According to r2SCAN+rVV10, RbFeS2 (C2/c) has a bulk modulus of 23 GPa. At the r2SCAN meta-GGA level, TiMnFe4 (P3m1) shows a bulk modulus of 96 GPa. According to rVV10, Ca2CdIBr5 (Cm) has a bulk modulus of 18 GPa. At the r2SCANh level, scheelite-type CaMoO4 (I41/a) shows a bulk modulus of 86 GPa. Experimentally, it has a bulk modulus of 80.5 GPa (single crystal, 298 K, Reuss value from single-crystal elastic constants). According to r2SCAN meta-GGA, MgRh2In (P4/mmm) has a bulk modulus of 154 GPa. At the r2SCAN meta-GGA level, Ta3Mo (Fm-3m) shows a bulk modulus of 219 GPa. At the r2SCAN+rVV10 level, CaLa2SbN (P4/mmm) shows a bulk modulus of 75 GPa. According to r2SCAN+rVV10, Y3AuSe2 (Immm) has a bulk modulus of 77 GPa. At the r2SCAN meta-GGA level, La2GeS (I41/amd) shows a bulk modulus of 66 GPa. At the r2SCAN meta-GGA level, Ag2MgGaF7 (Imma) shows a bulk modulus of 83 GPa. According to r2SCAN meta-GGA, HfPd6Bi (P4/mmm) has a bulk modulus of 159 GPa. According to r2SCAN meta-GGA, Mg3Zn7Ga2 (R-3m) has a bulk modulus of 70 GPa. At the r2SCAN meta-GGA level, Ba2As2Se5 (P21) shows a bulk modulus of 26 GPa. At the r2SCAN meta-GGA level, CuGa2GeO6 (P1) shows a bulk modulus of 197 GPa. At the r2SCAN meta-GGA level, Y3IrAl3Si2 (P-62m) shows a bulk modulus of 106 GPa. According to r2SCAN meta-GGA, Mg2FeH6 (magnesium iron hydride) (Fm-3m) has a bulk modulus of 85 GPa. Experiment gives Mg2FeH6 (Fm-3m) a bulk modulus of 75.4 GPa (powder, high-pressure synchrotron X-ray diffraction). According to r2SCAN meta-GGA, PdB2O4 (I-42d) has a bulk modulus of 205 GPa. At the MACE-MPA-0 (machine-learned potential) level, KAcCl4 (Fd-3m) shows a bulk modulus of 27 GPa. At the r2SCAN+rVV10 level, Cd2TeS (P-4m2) shows a bulk modulus of 51 GPa. According to r2SCAN+rVV10, Bi4SnS7 (Cm) has a bulk modulus of 44 GPa. According to GGA-PBEsol, In2SeCl4 (I4/mmm) has a bulk modulus of 16 GPa. According to r2SCAN meta-GGA, HfFeSi (P-62m) has a bulk modulus of 156 GPa. At the r2SCAN meta-GGA level, CeSbNTe2 (R-3m) shows a bulk modulus of 30 GPa. At the r2SCAN meta-GGA level, Pd9In2Ga (P4/mmm) shows a bulk modulus of 165 GPa. According to r2SCAN meta-GGA, MgPt2Si (Cmcm) has a bulk modulus of 157 GPa. At the r2SCAN meta-GGA level, In2HfO5 (Pnma) shows a bulk modulus of 161 GPa. According to r2SCAN meta-GGA, La2Cu2Ga (Immm) has a bulk modulus of 64 GPa. According to r2SCAN meta-GGA, FeCuSb (R3m) has a bulk modulus of 97 GPa. According to r2SCAN meta-GGA, La2RhGe (Amm2) has a bulk modulus of 66 GPa. According to r2SCAN meta-GGA, La2Ag3AuAl4 (P-4m2) has a bulk modulus of 87 GPa. At the r2SCAN meta-GGA level, RhTi4N3 (R-3m) shows a bulk modulus of 250 GPa. According to r2SCAN meta-GGA, Mg2AgAu4Al (R-3m) has a bulk modulus of 110 GPa.